Calculated properties

Calculations on perovskite ScCrO3 with r²SCAN+U yield a largest spin magnetic moment in an atom-centered sphere of 2.36 μB, an average spin splitting in the highest 1 eV of occupied states of 0.022 eV, a mean spin-splitting energy over the first 1 eV of the unoccupied bands of 0.046 eV and an E(best non-AM order) − E(best AM order) of 1.7 meV per magnetic atom. As measured, it has an ordered moment of 2.7 μB (for Cr, at 1.5 K, by neutron diffraction, on a powder).
Calculations on strontium calcium vanadium oxide (Sr3CaV4O12) (P2/m, no. 10) with r²SCAN+U yield a largest spin magnetic moment in an atom-centered sphere of 0.75 μB.
Calculations on RaMnP2O7 (P-1, no. 2) with r²SCAN+U yield a largest spin magnetic moment in an atom-centered sphere of 4.18 μB.
With r²SCAN+U, we obtain for CaMg14FeO16 (P4/mmm) a largest spin magnetic moment in an atom-centered sphere of 3.45 μB.
Calculations on Li5MnCl8 (Cmmm) with r²SCAN+U yield a largest spin magnetic moment in an atom-centered sphere of 3.79 μB.
Calculations on intermetallic Zr3FeAu (Fmmm, no. 69) with r2SCAN yield a largest spin magnetic moment in an atom-centered sphere of 0.42 μB.
Calculations on FrCoTaO2F4 (C2, no. 5) with r²SCAN+U yield a largest spin magnetic moment in an atom-centered sphere of 2.61 μB and an E(best non-AM order) − E(best AM order) of -0.7 meV per magnetic atom.
With r2SCAN, we obtain for intermetallic Y8Ru (P-62m, no. 189) a largest spin magnetic moment in an atom-centered sphere of 0.24 μB.
With r2SCAN, we obtain for intermetallic MnCu6Sn (Amm2, no. 38) a largest spin magnetic moment in an atom-centered sphere of 4.03 μB.
With r2SCAN, we obtain for copper chromium zirconium sulfide (CuCrZrS4) (Cm, no. 8) a largest spin magnetic moment in an atom-centered sphere of 2.74 μB.
With r2SCAN, we obtain for titanium chromium zinc carbide (Ti2Cr4Zn3C3) (C2/c, no. 15) a largest spin magnetic moment in an atom-centered sphere of 1.50 μB and an E(best non-AM order) − E(best AM order) of -57 meV per magnetic atom.
Calculations on tantalum iron boride (TaFe2B) (Cmcm, no. 63) with r2SCAN yield a largest spin magnetic moment in an atom-centered sphere of 1.88 μB and an E(best non-AM order) − E(best AM order) of -40 meV per magnetic atom.
With r2SCAN, we obtain for intermetallic V4GaSn (P4/mmm, no. 123) a largest spin magnetic moment in an atom-centered sphere of 1.57 μB.
With r²SCAN+U, we obtain for Fe2V3P6O24Te (P1) a largest spin magnetic moment in an atom-centered sphere of 3.53 μB.
Calculations on LaMoO4 (C2/c) with r²SCAN+U yield a largest spin magnetic moment in an atom-centered sphere of 0.48 μB.
Calculations on gamma-MnS (P63mc, no. 186) with r2SCAN yield a largest spin magnetic moment in an atom-centered sphere of 4.14 μB and an E(best non-AM order) − E(best AM order) of -50 meV per magnetic atom. In the lab, it shows an ordered moment of 5 μB (wurtzite, for Mn).
Calculations on iron boride (FeB2) (P63/mmc, no. 194) with r2SCAN yield a largest spin magnetic moment in an atom-centered sphere of 0.90 μB.
Calculations on intermetallic FeRhIr (P3m1, no. 156) with r2SCAN yield a largest spin magnetic moment in an atom-centered sphere of 3.13 μB.
With r2SCAN, we obtain for Heusler Fe2VGa a largest spin magnetic moment in an atom-centered sphere of 2.19 μB.
With r2SCAN, we obtain for intermetallic MnIr3 (I4/mmm, no. 139) a largest spin magnetic moment in an atom-centered sphere of 3.45 μB.
Calculations on NiAs-type TiSe (P63/mmc) with r2SCAN yield a largest spin magnetic moment in an atom-centered sphere of 1.02 μB and an E(best non-AM order) − E(best AM order) of -83 meV per magnetic atom.
With r2SCAN, we obtain for intermetallic Y2Mn3Al (R-3m, no. 166) a largest spin magnetic moment in an atom-centered sphere of 3.91 μB.
With r2SCAN, we obtain for cerium tin oxide (Ce2SnO2) (I4/mmm, no. 139) a largest spin magnetic moment in an atom-centered sphere of 0.71 μB.
Calculations on intermetallic SrCoGa2 (Cmcm, no. 63) with r2SCAN yield a largest spin magnetic moment in an atom-centered sphere of 1.40 μB.